cubic Ag2ScY (Fm-3m); r2SCAN; ΔE_hull: 18 meV atom⁻¹; cohesive energy per atom: 3.75 eV/atom; density of states at the Fermi level: 0.67 per eV per atom; bare electronic specific heat coefficient γ: 6.32 mJ/(mol K²); ρ: 6.62 g/cm^3
Sc5SbTe4 (Immm); r²SCAN+rVV10; ΔE_hull: 57 meV atom⁻¹; cohesive energy per atom: 4.66 eV/atom; density of states at the Fermi level: 0.66 per eV per atom; bare electronic specific heat coefficient γ: 15.4 mJ/(mol K²); ρ: 5.66 g/cm^3; E_form (SOC): -1.267 eV/atom
cubic Al2Hf3N (P4132); r2SCAN; ΔE_hull: 59 meV atom⁻¹; cohesive energy per atom: 6.09 eV/atom; density of states at the Fermi level: 0.57 per eV per atom; bare electronic specific heat coefficient γ: 8.10 mJ/(mol K²); ρ: 10.35 g/cm^3; E_form (SOC): -0.910 eV/atom
orthorhombic Fe2Sr3O5 (Immm); r²SCAN+U; 50 K vibrational entropy: 14 J/(mol K); 100 K vibrational entropy: 64 J/(mol K); 200 K vibrational entropy: 167 J/(mol K); 298 K vibrational entropy: 247 J/(mol K); 600 K vibrational entropy: 408 J/(mol K); 1000 K vibrational entropy: 532 J/(mol K)
beta-In2S3; r2SCAN; 300 K volume: 24.31 Å³/atom; density ρ at T = 300 K: 4.45 g/cm^3; bulk modulus K0 in the static approximation: 57 GPa; bulk modulus at 0 K: 56 GPa; bulk modulus at 300 K: 55 GPa; constant-pressure heat capacity at 300 K: 116.0 J/(mol K) [observed: volume = 23.49 Å³/atom (293 K, diffraction), density = 4.61 g/cm³ (β), bulk modulus = 57 GPa (powder, 300 K, synchrotron X-ray diffraction in a diamond anvil cell), heat capacity = 118 J/(mol K) (298.15 K, evaluated compilation)]
ErTiGe (P4/nmm); PBEsol+DMFT; Sommerfeld constant: 7.356 mJ/(mol K²)
amorphous Ta95Ge5 oxide; r²SCAN+rVV10 (remark: a learned potential made the glass); vibrational entropy (300 K): 2.47 k_B per atom; zero-point energy (ZPE): 72.0 meV atom⁻¹
tetragonal ZnCo5Ti4 (P4/mmm); r2SCAN; ΔE_hull: 20 meV atom⁻¹; cohesive energy per atom: 4.74 eV/atom; density of states at the Fermi level: 0.48 per eV per atom; bare electronic specific heat coefficient γ: 11.4 mJ/(mol K²); ρ: 7.06 g/cm^3
tetragonal Au2RuZr (P4/mmm); r2SCAN; ΔE_hull: 63 meV atom⁻¹; cohesive energy per atom: 5.13 eV/atom; density of states at the Fermi level: 0.16 per eV per atom; bare electronic specific heat coefficient γ: 1.56 mJ/(mol K²); ρ: 14.41 g/cm^3; E_form (SOC): -0.454 eV/atom
tetragonal Al3Pt2Ir (P4/mmm); r2SCAN; ΔE_hull: 87 meV atom⁻¹; cohesive energy per atom: 5.88 eV/atom; density of states at the Fermi level: 0.30 per eV per atom; bare electronic specific heat coefficient γ: 4.32 mJ/(mol K²); ρ: 13.02 g/cm^3; E_form (SOC): -0.967 eV/atom
(001)-oriented orthorhombic Co2IrCr surface (Cmcm), 4.0 Å thick film; PBEsol+DMFT; Sommerfeld constant: 34.376 mJ/(mol K²)
YSc2MgPd4 (R-3m); r2SCAN; ΔE_hull: 37 meV atom⁻¹; cohesive energy per atom: 4.62 eV/atom; density of states at the Fermi level: 0.59 per eV per atom; bare electronic specific heat coefficient γ: 11.12 mJ/(mol K²); ρ: 7.13 g/cm^3
hexagonal NbInS2 (P-6m2); r2SCAN; ΔE_hull: 38 meV atom⁻¹; cohesive energy per atom: 4.69 eV/atom; density of states at the Fermi level: 0.40 per eV per atom; bare electronic specific heat coefficient γ: 3.80 mJ/(mol K²); ρ: 5.60 g/cm^3
Sc6PtAl3 (P21/m); r2SCAN; ΔE_hull: 65 meV atom⁻¹; cohesive energy per atom: 4.62 eV/atom; density of states at the Fermi level: 0.78 per eV per atom; bare electronic specific heat coefficient γ: 18.3 mJ/(mol K²); ρ: 4.53 g/cm^3; E_form (SOC): -0.550 eV/atom
Mo3B2 (Immm); r2SCAN; ΔE_hull: 109 meV atom⁻¹; cohesive energy per atom: 6.17 eV/atom; density of states at the Fermi level: 0.48 per eV per atom; bare electronic specific heat coefficient γ: 5.70 mJ/(mol K²); ρ: 8.88 g/cm^3 [observed: Mo3B2 (tetragonal, P4/mbm): density = 9.07 g/cm³ (theoretical density from lattice)]
tetragonal Sn6Ir4La (I-42m); r2SCAN; ΔE_hull: 0.0 meV atom⁻¹; cohesive energy per atom: 5.21 eV/atom; density of states at the Fermi level: 0.31 per eV per atom; bare electronic specific heat coefficient γ: 8.0 mJ/(mol K²); ρ: 11.17 g/cm^3; E_form (SOC): -0.466 eV/atom
tetragonal Ga2In2Sr (I4/mmm); r2SCAN; ΔE_hull: 57 meV atom⁻¹; cohesive energy per atom: 2.84 eV/atom; density of states at the Fermi level: 0.27 per eV per atom; bare electronic specific heat coefficient γ: 3.15 mJ/(mol K²); ρ: 5.95 g/cm^3
hexagonal YF3 (P63/m); r2SCAN; 50 K vibrational entropy: 4.0 J/(mol K); 100 K vibrational entropy: 18.0 J/(mol K); 200 K vibrational entropy: 55.2 J/(mol K); 298 K vibrational entropy: 86.4 J/(mol K); 600 K vibrational entropy: 150.0 J/(mol K); 1000 K vibrational entropy: 199.6 J/(mol K) [observed: YF3 (Pnma): standard entropy = 88.72 J/(mol K) (298.15 K, calorimetric value)]
orthorhombic Ru4CaSrP4 (Cmmm); PET-OMAD-S (machine-learned potential); isotropically averaged linear thermal expansion coefficient (TEC) at 300 K: 9.379 ppm/°C; overall Grueneisen parameter (T = 300 K): 0.732; constant-pressure heat capacity (Cp) at 300 K: 222.7 J/(mol K); entropy S at T = 298.15 K: 268.7 J/(mol K)
monoclinic Ge2WO5 (Cc); PET-MAD, harmonic, at constant volume, on a structure that the potential relaxed and DFT didn't; MLIP harmonic CV(298 K): 156.0 J/(mol K)
Hf6TiIn (P4/mmm); r2SCAN; ΔE_hull: 46 meV atom⁻¹; cohesive energy per atom: 5.71 eV/atom; density of states at the Fermi level: 1.19 per eV per atom; bare electronic specific heat coefficient γ: 22.48 mJ/(mol K²); ρ: 11.96 g/cm^3; E_form (SOC): -0.051 eV/atom
tetragonal Ga3Ni12Os (P4/mmm); PBEsol+DMFT; Sommerfeld constant: 53.90 mJ/(mol K²)
NiVGe (I4/mmm); PBEsol+DMFT; Sommerfeld constant: 8.733 mJ/(mol K²)
MgPd2Al (P4/mmm); r2SCAN; ΔE_hull: 0.0 meV atom⁻¹; cohesive energy per atom: 4.21 eV/atom; density of states at the Fermi level: 0.35 per eV per atom; bare electronic specific heat coefficient γ: 3.32 mJ/(mol K²); ρ: 7.31 g/cm^3
cubic Ru4ThP12 (Im-3); r2SCAN; 50 K vibrational entropy: 19 J/(mol K); 100 K vibrational entropy: 75 J/(mol K); 200 K vibrational entropy: 224 J/(mol K); 298 K vibrational entropy: 354 J/(mol K); 600 K vibrational entropy: 622 J/(mol K); 1000 K vibrational entropy: 833 J/(mol K)
NpOs2 (Fd-3m); r2SCAN; ΔE_hull: 14 meV atom⁻¹; cohesive energy per atom: 7.05 eV/atom; density of states at the Fermi level: 1.06 per eV per atom; bare electronic specific heat coefficient γ: 7.53 mJ/(mol K²); ρ: 19.03 g/cm^3; E_form (SOC): -0.227 eV/atom [observed: Sommerfeld coefficient = 204.9 mJ/(mol K²) (ferromagnetic state, extrapolated to 0 K, specific heat)]
FeRhSe2 (P-4m2), sheet, 1 layer; PBEsol+DMFT; Sommerfeld constant: 5.288 mJ/(mol K²)
tetragonal ZnCoZrSc (P4mm), applied [001]–[100] shear of +3%; PBEsol+DMFT; Sommerfeld constant: 14.344 mJ/(mol K²)
orthorhombic AlFeY (Amm2); r2SCAN; ΔE_hull: 50 meV atom⁻¹; cohesive energy per atom: 4.40 eV/atom; density of states at the Fermi level: 0.60 per eV per atom; bare electronic specific heat coefficient γ: 4.26 mJ/(mol K²); ρ: 5.12 g/cm^3
tetragonal IrNiScSi2 (I-4m2); r2SCAN; ΔE_hull: 33 meV atom⁻¹; cohesive energy per atom: 5.94 eV/atom; density of states at the Fermi level: 0.45 per eV per atom; bare electronic specific heat coefficient γ: 5.25 mJ/(mol K²); ρ: 7.96 g/cm^3; E_form (SOC): -0.902 eV/atom
(NH4)2SrFe(CN)6·2H2O (C2/c); r²SCAN+rVV10; CV at 50 K: 87 J/(mol K); CV at 100 K: 195 J/(mol K); CV at 200 K: 336 J/(mol K); CV at 298 K: 408 J/(mol K); CV at 600 K: 516 J/(mol K); CV at 1000 K: 597 J/(mol K)
Ca2MoO4 (Cmce), at 8 GPa; PBEsol+DMFT; Sommerfeld constant: 10.794 mJ/(mol K²)